{"formula": "K2CdGeO4", "sg": "I-4", "xc": "r²SCAN+D3(BJ)", "total (electronic + ionic) dielectric constant": 11}
{"formula": "AcGe3", "sg": "P63/mmc", "xc": "r2SCAN", "ρ [g/cm^3]": 7.82, "decomposition energy ΔE_d (compound minus competing phases) [meV atom⁻¹]": 87, "energy of cohesion [eV atom⁻¹]": 4.24, "Fermi-level density of states [per eV per atom]": 0.41}
{"formula": "Tl₃Mn₂USe₆", "sg": "#12", "xc": "r²SCAN+rVV10", "cell volume per atom [Å^3/atom]": 26}
{"formula": "Ag₂HgSnTe₂S₂", "sg": "#1", "case": "(101̄) face", "xc": "r²SCAN+rVV10", "specific surface energy [J/m2]": 0.4}
{"formula": "La₂MgRhO₆", "sg": "#2", "xc": "r2SCAN", "cell volume per atom [Å^3/atom]": 12, "experiment": "La2MgRhO6 (P21/c): volume 12.37 Å³/atom (diffraction)"}
{"formula": "ZrTa₅C₆", "sg": "#12", "xc": "r2SCAN", "intraband plasma frequency [eV]": 6.81, "rms band velocity at the Fermi level [×10⁵ m/s]": 8.40, "product of resistivity and mean free path [×10⁻¹⁶ Ω m²]": 9.19, "lowest Drude plasma frequency [eV]": 6.48, "Drude plasma energy (maximum over directions) [eV]": 7.00, "product of resistivity and electron mean free path along the most favourable axis [×10⁻¹⁶ Ω m²]": 8.70}
{"formula": "CsTmHgS3", "sg": "Cmcm", "xc": "r²SCAN+rVV10", "ρ [g/cm^3]": 6.03, "decomposition energy ΔE_d (compound minus competing phases) [meV atom⁻¹]": 21}
{"formula": "Ca₂Zn₃GaGe₄", "sg": "#115", "xc": "r2SCAN", "average partial charge on calcium by Bader partitioning [e]": 1.43, "average partial charge on zinc by Bader partitioning [e]": 0.04, "average partial charge on gallium by Bader partitioning [e]": 0.11, "average partial charge on germanium by Bader partitioning [e]": -0.77}
{"formula": "amorphous Sn₀.₄₅Ga₀.₂₈Si₀.₂Hf₀.₀₇O₁.₈₆", "xc": "r²SCAN with HSE06's shift", "remark": "a learned potential made the glass", "n at 633 nm": 1.909}
{"formula": "Mg₂AgInTe₄", "sg": "#121", "xc": "PBEsol", "remark": "doubtful", "total (electronic + ionic) dielectric constant": 10}
{"formula": "GeSe", "sg": "#166", "case": "two-dimensional (2D) nanosheet, 3-layer-thick film", "xc": "rVV10", "remark": "doubtful", "CBM depth below vacuum [eV]": 3.8, "experiment": "GeSe (Pnma): surface electron affinity 4.27 eV (ionisation energy less the band gap)"}
{"formula": "CeCu₂Zn₃", "sg": "#191", "xc": "r2SCAN", "E_form [eV atom⁻¹]": -0.3}
{"formula": "RbCuWS₄", "sg": "#11", "xc": "r²SCAN+rVV10", "SOC-corrected cohesive energy [eV atom⁻¹]": 4.43}
{"formula": "Zr₃Ni₄Ge₄", "sg": "#71", "xc": "r2SCAN", "remark": "metallic, and in good metals electrons carry most of the heat", "κ_el at 300 K from the Wiedemann–Franz relation [W/(m K)]": 16, "B/G": 1.73, "longitudinal wave velocity [km/s]": 6.05, "transverse acoustic velocity [km/s]": 3.46, "average sound speed v_avg [km/s]": 3.84, "Debye temperature T_D [K]": 464, "minimum phonon thermal conductivity [W/(m K)]": 1.2}
{"formula": "Ca₃CrN₄", "sg": "#62", "case": "p-type carriers", "xc": "r²SCAN with spin–orbit coupling", "maximum power factor per unit relaxation time (PF/τ) at 300 K [×10¹⁰ W/(m K² s)]": 7.7, "maximum power factor per unit relaxation time (PF/τ) at 600 K [×10¹⁰ W/(m K² s)]": 17, "maximum power factor per unit relaxation time (PF/τ) at 900 K [×10¹⁰ W/(m K² s)]": 22}
{"formula": "In₁₂Sb₁₀S₃", "sg": "#146", "case": "temperature: 300", "xc": "Boltzmann equation in PET-MAD, on a structure that the potential relaxed and DFT didn't", "directionally averaged lattice contribution to the thermal conductivity at 300 K (MLFF + BTE) [W/(m K)]": 3.88, "maximum directional lattice thermal conductivity κ_lat at T = 300 K (BTE with MLIP force constants) [W/(m K)]": 3.90, "κ_L along the lowest-κ direction at 300 K (MLIP, BTE) [W/(m K)]": 3.87, "MLIP-based Boltzmann-transport lattice thermal conductivity anisotropy (highest/lowest direction) at 300 K": 1.01, "MLIP-BTE average κ_lat at 300 K with no isotope scattering [W/(m K)]": 3.89, "average fractional linewidth Γ/ω at T = 300 K from the phonon BTE with an ML potential [%]": 1.43}
{"formula": "Pd₈AsP₂", "sg": "#12", "xc": "r2SCAN", "energy width ΔE of the hyperbolic window [eV]": 0.00, "interband ε_2 averaged over 800–2500 nm": 34}
{"formula": "Ag2Au5Zn3", "sg": "C2/c", "xc": "r2SCAN", "intraband plasma frequency [eV]": 6.10, "rms band velocity at the Fermi level [×10⁵ m/s]": 9.69, "product of resistivity and mean free path [×10⁻¹⁶ Ω m²]": 13.7, "lowest Drude plasma frequency [eV]": 5.79, "Drude plasma energy (maximum over directions) [eV]": 6.50, "product of resistivity and electron mean free path along the most favourable axis [×10⁻¹⁶ Ω m²]": 12.3}
{"formula": "ZnO", "sg": "P63mc", "case": "Al on Zn's site, site 2b at 1/3 2/3 0.17, in the growth that favours it most", "xc": "r²SCAN with HSE06 band edges", "remark": "further charges may be stable", "defect formation enthalpy with the Fermi energy at midgap [eV]": -1.06}
{"formula": "La5Ni6In11", "sg": "Cmmm", "xc": "r2SCAN", "remark": "metallic, and in good metals electrons carry most of the heat", "B/G": 1.94, "longitudinal wave velocity [km/s]": 4.12, "transverse acoustic velocity [km/s]": 2.28, "average sound speed v_avg [km/s]": 2.54, "Debye temperature T_D [K]": 270, "minimum phonon thermal conductivity [W/(m K)]": 0.62}
{"formula": "ZrNb2B6", "sg": "P6/mmm", "xc": "r2SCAN", "E_form [eV atom⁻¹]": -0.9}
{"formula": "Ti₃Mn", "sg": "#71", "xc": "r2SCAN", "remark": "without LO-TO splitting", "maximum zone-center phonon frequency (no LO-TO splitting) [cm-1]": 281}
{"formula": "MgSc₂SiO₆", "sg": "#187", "xc": "optPBE-vdW", "E_form [eV atom⁻¹]": -3.2}
{"formula": "La₂Ni₄SnAs₃", "sg": "#115", "xc": "r2SCAN", "cell volume per atom [Å^3/atom]": 18}